Calculated properties

At the r2SCAN+rVV10 level, monoclinic Tl5ScS4 in C2/m shows a number of 6s electrons per thallium atom in filled states of 1.7, a normalized first moment of the occupied Tl 6s projected density of states about the VBM of -4.83 eV, a number of 6p electrons per thallium atom in filled states of 1.1, a number of 3d electrons per scandium atom in filled states of 1.6, a number of 3p electrons per sulfur atom in filled states of 4.7 and a normalized first moment of the occupied S 3p projected density of states about the VBM of -2.43 eV. According to DFT (r2SCAN), monoclinic CrSnS2 in C2/m has an EFG Vzz (Cr) of 0.77 ×10²¹ V/m², a chromium electric field gradient (EFG) asymmetry parameter of 0.52, a modulus of the chromium nuclear quadrupole coupling e²Qq/h of 2.79 MHz, a highest zero-field quadrupole resonance frequency of the Cr nuclei of 1.46 MHz, an EFG Vzz (Sn) of 4.23 ×10²¹ V/m² and a tin electric field gradient (EFG) asymmetry parameter of 0.36. At the r2SCAN+rVV10 level, CsI2Br in Pnma shows a me* (DOS) of 3.3 mₑ, an effective density of states for electrons at room temperature of 1.5e+20 per cm³, an energy separation to the next conduction band of 0.00 eV, an effective hole mass of 4.8 mₑ, a m*_DOS,h of 9.7 mₑ and a 300 K effective density of valence-band states NV of 7.6e+20 per cm³. According to DFT (r2SCAN), cubic Zr6ZnSn in Pm-3 has an elastic shear modulus of 54.9 GPa, an elastic modulus of 140 GPa, a Poisson ratio of 0.27, a density of 7.03 g/cm^3, a bulk modulus of 102 GPa and a universal elastic anisotropy index of 0.13. At the r2SCAN shifted to the HSE06 gap level, LiZr2(AsO4)3 in R-3c shows a n(E ⊥ c) at 589 nm of 1.74 and a c-axis refractive index at 589 nm of 1.73. At the DFT (r2SCAN) level, MoCoNi in Imm2 shows a Co–Ni nearest-neighbor distance of 2.53 angstrom and a Mo–Co nearest-neighbor distance of 2.54 angstrom. According to r2SCAN+rVV10, K3ScU2S6 in C2/m has a Sc–S nearest-neighbor distance of 2.66 angstrom, a U–S nearest-neighbor distance of 2.80 angstrom and a K–S nearest-neighbor distance of 3.13 angstrom. According to r2SCAN with HSE06 band edges, a Zr atom occupying an Y lattice site in orthorhombic SrY2O4 in Cmcm (defect formation energy minimized over growth conditions) (remark: further charges may be stable) has a defect formation energy E^f for a mid-gap Fermi level of -1.40 eV. At the hybrid DFT (HSE06) level, TiCu2Al in Fm-3m (+1.6% biaxial strain in the (001) plane, other dimensions held) shows an electronic density of states near the Fermi level (within about 0.2 eV) of 0.340 states/eV per atom, a mean magnitude of the group velocity on the Fermi surface of 6.418 10⁵ m/s, an E_strained − E_unstrained of 6.053 meV/atom and a half-trace of the in-plane stress tensor (compression negative) of 4.269 GPa. At the r2SCAN+rVV10 level, trigonal KMgScCl6 in P-31c shows an effective mass of conduction electrons within the a–b plane of 40 mₑ. According to DFT (r2SCAN), a neutral vacant Zn site (site 8 of 8) in trigonal ordered ZnS0.125Se0.875 in P3m1 (supercell of 48 atoms) has a mean outward displacement of first-shell atoms from the defect site of 0.041 angstrom and a max. displacement of host atoms of 0.143 angstrom. At the r2SCAN+U level, Mn2Mo3O8 in P63mc shows a Curie–Weiss θ of -54 K. Experimentally, Mn2Mo3O8 (P63mc) has a Curie-Weiss temperature of -132.5 K (for Mn, from the magnetic susceptibility, on a polycrystal). At the DFT-PBEsol level, the (010) surface of CaBi2O4 in Fdd2 (14.9 Å film) shows a surface formation energy of 0.52 J/m². According to hybrid DFT (HSE06), Ac2S3 in Pnma has a calculated minimum direct energy gap of 2.14 eV and a calculated band gap in the presence of spin-orbit coupling of 2.07 eV. According to r2SCAN with HSE06's shift, amorphous Al21.6Sr16.5La5.2O56.7 (remark: a learned potential made the glass) has a calculated Tauc gap energy ET of 5.252 eV and a real part of the refractive index at 633 nm of 1.747. At the r2SCAN+rVV10 level, an isolated sheet of monoclinic ordered Sn0.5Ge0.5Se in P2_1/m (thickness 1 layer) shows a conduction band minimum below the vacuum level of 3.36 eV. According to DFT (r2SCAN), Zr3Co in Cmcm has a ρ × λ (worst axis) of 39.8 ×10⁻¹⁶ Ω m². At the DFT (r2SCAN) level, cubic YMnNi4 in F-43m shows a number of 4d electrons per yttrium atom in filled states of 2.6, an Y 4d-band center vs. EF (occupied states) of -2.72 eV, a number of 3d electrons per manganese atom in filled states of 5.5, a Mn 3d-band center vs. EF (occupied states) of -3.29 eV, a number of 3d electrons per nickel atom in filled states of 8.9 and a Ni 3d-band center vs. EF (occupied states) of -1.94 eV. At the DFT (r2SCAN) level, tetragonal FeCo3 in P4/mmm shows a spectral reflectance R(λ) at 450 nm of 56 %, a spectral reflectance R(λ) at 550 nm of 62 %, a spectral reflectance R(λ) at 633 nm of 64 % and a spectral reflectance R(λ) at 650 nm of 64 %. According to DFT (r2SCAN), tetragonal ZnAlBS4 in I-4 has a me* of 0.52 mₑ. At the DFT-PBEsol level, monoclinic ordered BeCdZn0.5Hg0.5S3 in Cm (shear strain of +1.5% between the [100] and [010] directions) (remark: doubtful) shows a mean electronic dielectric constant ε∞ of 6.562 and a n∞ (orientational average) of 2.562. According to DFT (r2SCAN), monoclinic Sr4PdAg in C2/c has a Sr–Pd nearest-neighbor distance of 3.12 angstrom and a Sr–Ag nearest-neighbor distance of 3.27 angstrom. At the vdW-DF2 level, tetragonal Ca2Zn3S4Se in I-4m2 shows a directionally averaged hole effective mass (harmonic mean) of 1.659 mₑ. At the r2SCAN+U shifted to the HSE06 gap level, tetragonal BiCuCr2O8 in I-4m2 shows a long-wavelength index of refraction of 2.71, an ε∞ of 7.33, an index of refraction n for 589 nm light of 2.66, a double refraction at long wavelengths of 0.343, a Δn(589 nm) of 0.054 and a direct absorption onset at α = 1 μm⁻¹ of 1.40 eV. According to r2SCAN+U, MgFeSi4O10 in P4/ncc has an effective mass of conduction electrons within the a–b plane of 28 mₑ. According to HSE06 + spin-orbit coupling, holes in rhombohedral CdAl4Sb4S in R3m has a Seebeck coefficient at 600 K and a carrier concentration of 1e+18 cm⁻³ of 446 uV/K, a Seebeck coefficient at 600 K and a carrier concentration of 1e+19 cm⁻³ of 252 uV/K and a Seebeck coefficient at 600 K and a carrier concentration of 1e+20 cm⁻³ of 102 uV/K. According to HISS, tetragonal Ti2NiLi5 in I4/mmm has a V/N of 15.5 A^3/atom. According to r2SCAN+D3(BJ), monoclinic TaWMoS6 in Cm ((001) plane strained biaxially by +1%) has a V/N of 18.6 A^3/atom. At the r2SCAN+U level, a (11-20)-oriented rhombohedral Y3VO6 surface in R-3 (O termination above 2 Y, from the bulk band edges) shows a valence band maximum below the vacuum level of 4.25 eV. According to r2SCAN with HSE06 band edges, a vacant Ru site in B20 RuGe (defect formation energy minimized over growth conditions) has an E_f(q = 0, EF = E_VBM) of 1.16 eV, an E_f(q = -1, EF = E_VBM) of 1.17 eV and an E_f(q = -2, EF = E_VBM) of 1.20 eV. At the DFT (r2SCAN) level, NaAgGe2H6 in Pm shows a density of 3.278 g/cm^3, an average nearest-neighbor distance of 1.720 angstrom, a unit cell dimension a of 4.639 angstrom, a b of 4.927 angstrom, a c of 6.256 angstrom and an interaxial angle β in the conventional cell of 91.49 °. According to DFT-PBEsol, MnRuRhGe in F-43m has an elastic constant C12 of 190.5 GPa, an elastic constant C44 of 124.3 GPa, a maximum site-projected spin moment of 3.328 μ_B, a magneto-crystalline anisotropy energy per atom (positive values indicate an easy axis) of 0.000 meV/atom, a uniaxial magnetocrystalline anisotropy constant Ku (positive for easy axis) of 0.000 MJ/m³ and a μ_orb of the most magnetic element of 0.032 μ_B.